monoclinic CoMgY [C2/m] by r2SCAN meta-GGA -> antiferromagnetic-to-paramagnetic transition temperature 403 K, T_ord (mean field) 1100 K, Weiss constant θ 1010 K, bandwidth of the spin-wave dispersion 1280 meV
rhombohedral MnTe6O13 [R-3] by r²SCAN+U -> antiferromagnetic-to-paramagnetic transition temperature 11 K, T_ord (mean field) 15 K, Weiss constant θ -15 K, bandwidth of the spin-wave dispersion 1.6 meV, maximum magnon velocity 1.0 km s⁻¹, lowest magnon velocity 0.74 km s⁻¹
monoclinic Fe2NaCl6 [C2] by r²SCAN+U+rVV10 -> antiferromagnetic-to-paramagnetic transition temperature 18 K, T_ord (mean field) 64 K, Weiss constant θ -68 K, bandwidth of the spin-wave dispersion 7.6 meV, maximum magnon velocity 2.7 km s⁻¹, lowest magnon velocity 1.1 km s⁻¹
Ruddlesden-Popper Mn2Gd2BaO7 [P4_2/mnm] by r2SCAN meta-GGA -> antiferromagnetic-to-paramagnetic transition temperature 353 K, T_ord (mean field) 752 K, Weiss constant θ 155 K, bandwidth of the spin-wave dispersion 203 meV, maximum magnon velocity 3.1 km s⁻¹, lowest magnon velocity 1.4 km s⁻¹
trigonal Mn2CdTl3Cl9 [P-3m1] by r²SCAN+U+rVV10 -> antiferromagnetic-to-paramagnetic transition temperature 51 K, T_ord (mean field) 95 K, Weiss constant θ -132 K, bandwidth of the spin-wave dispersion 8.8 meV, maximum magnon velocity 5.1 km s⁻¹, lowest magnon velocity 3.7 km s⁻¹
monoclinic Co2O5P [C2/c] by r²SCAN+U -> antiferromagnetic-to-paramagnetic transition temperature 72 K, T_ord (mean field) 170 K, Weiss constant θ 23 K, bandwidth of the spin-wave dispersion 64 meV, maximum magnon velocity 5.9 km s⁻¹, lowest magnon velocity 3.5 km s⁻¹
rhombohedral Cu2O3 (copper(III) oxide) [R-3c] by r2SCAN meta-GGA -> antiferromagnetic-to-paramagnetic transition temperature 410 K, T_ord (mean field) 508 K, Weiss constant θ -269 K
TlMnO3 [C2/c] by r²SCAN+U -> antiferromagnetic-to-paramagnetic transition temperature 162 K, T_ord (mean field) 254 K, Weiss constant θ 218 K, bandwidth of the spin-wave dispersion 63 meV, maximum magnon velocity 3.9 km s⁻¹, lowest magnon velocity 1.3 km s⁻¹
orthorhombic KMnCl3 (potassium manganese chloride) [Pnma] by r²SCAN+U -> antiferromagnetic-to-paramagnetic transition temperature 77 K, T_ord (mean field) 111 K, Weiss constant θ -131 K, bandwidth of the spin-wave dispersion 11 meV, maximum magnon velocity 5.1 km s⁻¹ [observed: Néel temperature = 100 K (roughly); KMnCl3 (phase not stated): Curie-Weiss temperature = -74 K (fit between 18 and 300 C, magnetic susceptibility)]
tetragonal RuFeZr2 [P4/mmm] by r2SCAN meta-GGA -> antiferromagnetic-to-paramagnetic transition temperature 597 K, T_ord (mean field) 700 K
triclinic AuSb2Xe2F12 [P-1] by r²SCAN+rVV10 -> antiferromagnetic-to-paramagnetic transition temperature 1.6 K, T_ord (mean field) 4.2 K, Weiss constant θ -4.2 K, bandwidth of the spin-wave dispersion 2.2 meV, maximum magnon velocity 1.5 km s⁻¹
monoclinic Mn3Sr8N9 [P2_1/c] by r2SCAN meta-GGA -> antiferromagnetic-to-paramagnetic transition temperature 38 K, T_ord (mean field) 75 K, Weiss constant θ 35 K, bandwidth of the spin-wave dispersion 54 meV, maximum magnon velocity 6.2 km s⁻¹, lowest magnon velocity 1.5 km s⁻¹